{"compound": "CuBS₂(110) on a WSe₂(0001) substrate, lattice match 2", "method": "r²SCAN+rVV10", "work of separation [J/m²]": 0.280, "shortest distance across [Å]": 3.32, "interface dipole [eV]": -0.0466}
{"compound": "AgVI₃", "space_group": "R3̄", "method": "r²SCAN+U+rVV10", "volume [Å³ per atom]": 32.0}
{"compound": "Ca2ZrSnN4", "space_group": "P2/m", "method": "HSE06", "remark": "without LO-TO splitting", "highest zone-center phonon frequency [cm⁻¹]": 635}
{"compound": "V3Mn4Ga", "space_group": "Pmmm", "method": "r2SCAN", "elastic constant (C11) [GPa]": 167, "elastic constant (C12) [GPa]": 52.3, "elastic constant (C13) [GPa]": 54.4, "elastic constant (C22) [GPa]": 212, "elastic constant (C23) [GPa]": 13.2, "elastic constant (C33) [GPa]": 214}
{"compound": "Zr2BS", "space_group": "P63/mmc", "method": "r2SCAN", "states at the Fermi level per eV per atom of its element (Zr 4d)": 0.65, "states at the Fermi level per eV per atom of its element (B 2p)": 0.14, "states at the Fermi level per eV per atom of its element (S 3p)": 0.071}
{"compound": "Ag2BeGeO4", "space_group": "I-4", "method": "r2SCAN", "shear modulus [GPa]": 32.4, "Young's modulus [GPa]": 89.8, "Poisson ratio": 0.38, "density [g/cm³]": 6.37, "hydrostatic bulk modulus [GPa]": 128, "universal anisotropy index": 0.33}
{"compound": "K5IO6", "space_group": "C2/m", "method": "HSE06", "theoretical least direct gap [eV]": 3.61, "theoretical band gap with spin-orbit coupling [eV]": 3.55, "theoretical least direct gap with spin-orbit coupling [eV]": 3.61}
{"compound": "WZn₂Ga", "space_group": "P4/mmm", "method": "vdW-DF2", "elastic constant C13 [GPa]": 88.86, "elastic constant C33 [GPa]": 114.9, "elastic constant C44 [GPa]": 48.93, "Poisson's ratio (Hill average)": 0.364}
{"compound": "Ba₂Ta₆O₁₅(TeO₃)₂", "space_group": "C2/m", "method": "r2SCAN", "theoretical band gap [eV]": 3.41}
{"compound": "PbSO4", "space_group": "Pnma", "method": "r²SCAN+rVV10", "nearest neighbours (S–O) [Å]": 1.46, "nearest neighbours (Pb–O) [Å]": 2.43}
{"compound": "face-centered cubic Ag", "method": "WC", "density of states within about 0.2 eV of the Fermi level [states/eV per atom]": 0.264, "mean Fermi velocity [10⁵ m/s]": 14.16}
{"compound": "ZnBeS₂", "space_group": "Pna2₁", "method": "r2SCAN", "remark": "signs depend on the cell's orientation", "second-harmonic coefficient (d33) [pm/V]": -7.83, "second-harmonic coefficient (d32) [pm/V]": 3.15, "second-harmonic coefficient (d31) [pm/V]": 2.51}
{"compound": "TaTiPt₂", "space_group": "P4/mmm", "method": "PET-OMat-S (machine-learned potential)", "elastic constant C11 [GPa]": 337.6, "elastic constant C12 [GPa]": 125.2, "elastic constant C13 [GPa]": 112.9, "elastic constant C33 [GPa]": 458.0, "elastic constant C44 [GPa]": 51.96}
{"compound": "ZrBeCd", "space_group": "Cmcm", "method": "r2SCAN", "permittivity at 633 nm (ε1)": 3.3, "permittivity at 633 nm (ε2)": 36}
{"compound": "BaYSe₂F", "space_group": "P4/mmm", "system": "free holes", "method": "HSE06 + SOC", "highest power factor over relaxation time (300 K) [×10¹⁰ W/(m K² s)]": 9.1, "highest power factor over relaxation time (600 K) [×10¹⁰ W/(m K² s)]": 30, "highest power factor over relaxation time (900 K) [×10¹⁰ W/(m K² s)]": 54}
{"compound": "CeVOTe2", "space_group": "C2/m", "method": "r2SCAN", "electrons per atom (filled shells, O 2p)": 4.8, "band centre from the Fermi level (filled shells, O 2p) [eV]": -4.70, "electrons per atom (filled shells, Te 5s)": 1.8, "band centre from the Fermi level (filled shells, Te 5s) [eV]": -11.15, "electrons per atom (filled shells, Te 5p)": 4.5, "band centre from the Fermi level (filled shells, Te 5p) [eV]": -2.72}
{"compound": "Co2Ag2Cu", "space_group": "R3m", "system": "neutral Co-on-Ag antisite (next to 6 Ag, 3 Co and 3 Cu), 35-atom cell", "method": "SOGGA11", "density of states within about 0.4 eV of the Fermi level [states/eV per atom]": 1.072, "spin polarisation near the Fermi level [%]": -69.42, "net spin moment of the cell [μB]": 24.78, "largest spin moment on one atom [μB]": 1.733}
{"compound": "HfZr₂Pd₄As₄", "space_group": "Pm", "method": "r²SCAN + SOC", "remark": "The undoped crystal's own electrons and holes change the coefficient by 10 μV/K or more up to 10²⁰ per cm³ at 300 K, up to 10²¹ at 600 K and up to 10²¹ at 900 K, and the second set's often at heavier doping and lower temperature too. Those values, of which some even have their sign reversed, hang on the overlap, and on giving electrons and holes the same relaxation time. r2SCAN can close a real gap. HSE06 gives these bands no gap", "undoped Seebeck coefficient (300 K) [μV/K]": -7, "undoped Seebeck coefficient (600 K) [μV/K]": 2, "undoped Seebeck coefficient (900 K) [μV/K]": 8}
{"compound": "1T-PtS₂", "system": "chlorine incorporated on the sulfur sublattice (ClS)", "method": "r²SCAN+rVV10 with HSE06 band edges", "emission width at 300 K (hole capture at charge 0) [eV]": 0.24}
{"compound": "Na₃USn₂Te₆", "space_group": "C2/m", "method": "r²SCAN+rVV10", "electron density of states mass [m_e]": 5.0, "effective density of conduction states at 300 K [per cm³]": 2.8e+20, "distance to the next conduction band of its spin [eV]": 0.01, "hole mass [m_e]": 0.83, "hole density of states mass [m_e]": 1.7, "effective density of valence states at 300 K [per cm³]": 5.6e+19}
{"compound": "tetragonal Cu₂InAlTe₄", "space_group": "No. 82", "system": "Nd-on-In substitution, growth conditions giving the lowest defect formation energy", "method": "r²SCAN+rVV10 with HSE06 band edges", "formation energy with Fermi level in mid gap [eV]": 1.66}
{"compound": "(110)-oriented Gd₂Re₃B₆ surface", "space_group": "C2/c", "system": "top layer GdB, then ReB", "method": "r2SCAN", "tensile surface stress averaged over directions [N/m]": 2.2}
{"compound": "Al3O3(PO4)", "space_group": "R3m", "method": "r2SCAN", "mean phonon frequency (Al) [cm-1]": 441, "mean phonon frequency (P) [cm-1]": 676, "mean phonon frequency (O) [cm-1]": 541}
{"compound": "HfRhNiCu", "space_group": "Pmmm", "method": "HSEsol", "remark": "without LO-TO splitting", "highest zone-center phonon frequency [cm⁻¹]": 248}
{"compound": "AcSnGe", "space_group": "Imma", "method": "r2SCAN", "bulk modulus [GPa]": 57}
{"compound": "gamma-Si3N4", "space_group": "Fd-3m", "measured": "a = 7.738 Å (γ, spinel)", "method": "rev-vdW-DF2", "lattice constant a [Å]": 7.774}
{"compound": "YGeSb", "space_group": "Cmcm", "method": "r2SCAN", "plasma frequency [eV]": 5.12, "rms Fermi velocity [×10⁵ m/s]": 9.79, "resistivity times mean free path [×10⁻¹⁶ Ω m²]": 20.3, "lowest plasma frequency [eV]": 2.11, "highest plasma frequency [eV]": 6.50, "resistivity times mean free path along best axis [×10⁻¹⁶ Ω m²]": 14.1}
{"compound": "Sr₂CeCrO₆", "space_group": "P2₁/c", "method": "r²SCAN+U", "energy above hull [meV/atom]": 71, "density [g/cm³]": 5.68}
{"compound": "ScTiP2", "space_group": "R-3m", "method": "HSE06", "density of states within about 0.2 eV of the Fermi level [states/eV per atom]": 0.405, "mean Fermi velocity [10⁵ m/s]": 5.768}
{"compound": "Gd2Zn6Ge3", "space_group": "P-62m", "measured": "a = 7.594, c = 4.029 Å (diffraction)", "method": "PBEsol", "lattice constant a [Å]": 7.493, "lattice constant c [Å]": 3.982}
{"compound": "(010)-oriented SrPdO₃ surface", "space_group": "C222₁", "system": "top layer a half-occupied layer of Sr₂O₂, then 2 O", "method": "r2SCAN", "surface energy [J/m²]": 1.02}
{"compound": "Ba₂AuZn₃Sn₄", "space_group": "P4̄m2", "method": "r2SCAN", "field gradient Vzz (Ba) [×10²¹ V/m²]": -2.15, "field gradient's asymmetry (Ba)": 0.75, "quadrupole coupling size (Ba) [MHz]": 12.3, "highest NQR line (Ba) [MHz]": 6.68}